First-principles data

fcc Pb by DFT (PBEsol) -> lattice constant a 4.935 Å, density 11.45 g/cm³, mean distance to the nearest neighbour 3.489 Å, mean distance from Pb to its 12 nearest neighbours 3.489 Å; vs measured: a = 4.949 Å (fcc), density 11.36 g/cm³ (fcc)
Er₃Mg₂ (I4/mmm), non-spin-polarized by DFT (PBE) -> density 6.63 g/cm³, states at Fermi level 1.34 per eV per atom
inverse perovskite LiBaF₃, +1% uniaxial strain parallel to [001] by DFT (PBEsol) -> lowest optical phonon at the zone centre (negative if imaginary) 121.7 cm⁻¹, mean lattice thermal conductivity at 300 K 2.613 W/(m K), lattice thermal conductivity across the c axis at 300 K 2.647 W/(m K), lattice thermal conductivity along the c axis at 300 K 2.547 W/(m K), mean lattice thermal conductivity at 300 K with a single isotope of each element 2.623 W/(m K)
α-NaFeO2-type NaInO2 (R-3m), on the lattice of CuInO2 by DFT (PBEsol) -> theoretical band gap 1.04 eV; vs measured: unstrained NaInO2 (rhombohedral delafossite, R-3m): band gap 3.9 eV (powder, diffuse reflectance spectroscopy)
CdGeO₃ ilmenite (R3̄) by DFT (PBEsol) -> volume 11.4 Å³/atom; vs measured: CdGeO3 (C2/c): volume 13.41 Å³/atom (diffraction)
SnS (dopant: Na, doping density: 10^19.5/cm³, growth: 650 °C at anion share 1) by HSE (33% exact exchange) -> acceptor level 0.00140 eV
Na3V6N11 (P4bm) by DFT (r2SCAN) -> mean electron mass 1.57 m_e
ZrMoN₂ (P6̄m2) by DFT (PBEsol) -> elastic Debye temperature 612.2 K
CsNaS (P4/nmm), P = 1.5 GPa by DFT (r2SCAN) -> hole mass (harmonic mean over directions) 1.270 m_e
B₂AsN (P4̄m2) by PET-MAD-S 1.6 (machine-learned potential) -> volume 9.6 Å³/atom
NbMn4Al8 (I4/mmm) by DFT (r2SCAN) -> density 4.64 g/cm³, energy above competing phases 112 meV/atom, cohesive energy 3.95 eV/atom, states at Fermi level 0.55 per eV per atom
K₂NiFeO₄ (I4̄) by r2SCAN+U -> lowest optical vibration at Γ in either order 81 cm⁻¹, spin-phonon shift at Γ 62 cm⁻¹